formula	space group	case	theory	remark	result	experimental value
Ti3Zr5Ni8	#139	-	r²SCAN	-	mean atomic volume 15.2 Å3/atom	-
HfPuF7	#4	-	r²SCAN	-	ΔE_hull 43 meV atom⁻¹; cohesive energy E_c 5.84 eV per atom; density 6.13 g/cm3; DFT+SOC formation energy -4.068 eV per atom	-
α-Al2O3	R-3c	interstitial H next to interstitial O	r²SCAN	-	E_bind (isolated defects minus complex) for H_i^• + O_i^• -> (H_i–O_i)^•• -0.14 eV; E_bind (isolated defects minus complex) for H_i^• + O_i^× -> (H_i–O_i)^• 0.38 eV; E_bind (isolated defects minus complex) for H_i^• + O_i′′ -> (H_i–O_i)′ 1.86 eV	-
NiMoHf2	#123	-	r²SCAN	-	worst-axis ρ_0λ 15.3 ×10⁻¹⁶ Ω m²	-
V3Tl2Br8	#12	-	r2SCAN+U+rVV10	-	electric field gradient V_zz at Tl -11.0 ×10²¹ V/m²; EFG asymmetry parameter η at the Tl site 0.03	-
W2ZnLa2Ba2O12	#148	(10-17)-oriented surface, outermost layer O, subsurface O, O and O, from the bulk band edges	r²SCAN	-	surface electron affinity χ 2.95 eV	-
HfO2	#29	Sr_Hf–Ta_Hf complex	HSE	some electrons of Sr_Hf–Ta_Hf(-6) may be the host's own; Sr_Hf–Ta_Hf(-6) may not be converged; Sr_Hf–Ta_Hf(-7) may not be converged; some electrons of Sr_Hf–Ta_Hf(-7) may be the host's own	(−7/−6) charge transition level above the VBM 5.95 eV; (−7/−6) charge transition level below the CBM 0.13 eV	-
AgBS2	#15	-3% (001) biaxial strain	r2SCAN+D3(BJ)	doubtful: it relaxed to a cell whose proportions differ from the given one's by over 8%	lowest zone-center optical phonon frequency (negative if imaginary) 14.93 1/cm	-
Al0.3125Ga0.6875P/AlP on AlP(110)	-	-	HSE06 with spin–orbit coupling	-	conduction band offset ΔE_c (positive if lower in Al0.3125Ga0.6875P) -0.408 eV; valence band offset ΔE_v (positive if lower in AlP) 0.434 eV; calculated bandgap of Al0.3125Ga0.6875P 2.224 eV; calculated bandgap of AlP 2.250 eV	-
Pt7S8	#47	-	r2SCAN+rVV10	-	mean atomic volume 18.8 Å3/atom	-
Hg4Zn2TeSe5	#8	-	SevenNet-0 (machine-learned potential)	-	modulus of rigidity (Hill average) 11.56 GPa; VRH Young's modulus 31.82 GPa; ω_max(Γ) of the simulation cell 178.4 1/cm; Poisson's ratio (Hill) 0.377; longitudinal sound speed in the polycrystalline material 2.917 km/s; transverse elastic wave velocity in the polycrystal 1.297 km/s	-
InB3P3As	#8	-	GGA-PBEsol	-	mean atomic volume 15.2 Å3/atom	-
Ru3Tb2Ge5	#72	-	r²SCAN	-	reflectivity for light of wavelength 450 nm 44 %; reflectivity for light of wavelength 550 nm 45 %; reflectivity for light of wavelength 633 nm 44 %; reflectivity for light of wavelength 650 nm 44 %	-
ZnGeAs2	#160	-	GGA-PBEsol	-	electronic density of states near the Fermi level (within about 0.2 eV) 0.159 states/eV per atom; ⟨v_F⟩ 4.843 10⁵ m/s; Drude ħω_p (c-axis component) 1.875 eV; direction-averaged ρλ 53.80 10⁻¹⁶ Ω m²; resistivity–mean free path product in the basal plane 48.11 10⁻¹⁶ Ω m²; ρ_0λ along c 70.46 10⁻¹⁶ Ω m²	-
AlGa7P8	#216	Ni_Al center	r2SCAN, against HSE06's band edges	-	depth of the donor charge transition level from the CBM 2.19 eV; acceptor CTL w.r.t. VBM 0.75 eV; deepest defect level measured from the nearest band edge 0.75 eV	-
Ga2Nb3HfC2	#156	-	r²SCAN	-	shear modulus of elasticity 112 GPa; Young's modulus E 279 GPa; ν 0.24; density 8.69 g/cm3; bulk modulus 180 GPa; Ranganathan–Ostoja-Starzewski anisotropy index 0.13	-
LiNaCs2S2	#115	-	GGA-PBEsol	-	lowest zone-center optical phonon frequency (negative if imaginary) 53.52 1/cm; average high-frequency dielectric constant 4.138; static refractive index n(0) averaged over directions 2.034; optical anisotropy Δn (n_e − n_o) -0.024	-
Na2Mn3Cl8	R-3m	-	r2SCAN+U	-	m_e* (∥ ab) 2.0 mₑ	-
In3YS6	#11	In_i center	r2SCAN with HSE06 band edges	further charges may be stable	N_unpaired (q = +3) 0.00; N_unpaired (q = +2) 1; N_unpaired (q = +1) 0.00	-
Mn3CrHf2	#166	+1.5% [1-100] uniaxial strain, lateral dimensions fixed	MACE-MPA-0 (machine-learned potential)	-	lowest zone-center optical phonon frequency (negative if imaginary) 125.7 1/cm	-
C6H8O4Zn	#2	-	HSE	-	calculated 1L band gap 6.45 eV	-
Zn3Rh2Li	#65	-	r²SCAN	-	Fermi-level density of states 0.25 per eV per atom	-
COSe	R3m	on the lattice of COS	r2SCAN+D3(BJ)	-	lowest zone-center optical phonon frequency (negative if imaginary) 107.8 1/cm	-
Ta2Zr4SiC4	#12	-	optB88-vdW	-	electronic density of states near the Fermi level (within about 0.4 eV) 0.335 states/eV per atom	-
SnZnBa	#194	-	r²SCAN	-	plasma frequency 1.5 eV; v_F,rms 0.43 ×10⁶ m/s; ω_log 9.4 meV; root-mean-square phonon energy ħω_2 weighted by electron–phonon coupling 12 meV; EPC constant λ × second moment of the phonon energy ⟨ω²⟩ 17 meV²; phonon energy at which the cumulative electron-phonon coupling λ(ω) reaches half its total 9.7 meV	-
GaIn4AsBi4	R3m	on the lattice of GaIn4AsSb4	rMS-RPBEl	-	electronic density of states near the Fermi level (within about 0.2 eV) 0.129 states/eV per atom	-
MoNb3Ta4	#123	-	r²SCAN	-	CIELAB lightness L* 75; a* 4; CIE b* -2; C* (CIELAB color) 4	-
Ni2PtCo3	#141	+2.4% (001) biaxial strain	PET-OMat-S (machine-learned potential)	-	mean atomic volume 11.9 Å3/atom	-
ordoñezite (ZnSb2O6)	-	-	HSE	-	calculated bandgap 2.77 eV	band gap 3.31 eV (single crystal, 295 K, UV-vis absorption edge)
MnCa5O6	#12	-	r2SCAN+U	-	CBM effective mass 0.69 mₑ	-
GaPd14Mn	#123	-	r²SCAN	-	maximum sphere-projected spin moment 4.19 μ_B	-
AlCuSiSe4	#82	-	AM05	-	harmonic mean of the directional hole effective masses 0.457 mₑ	-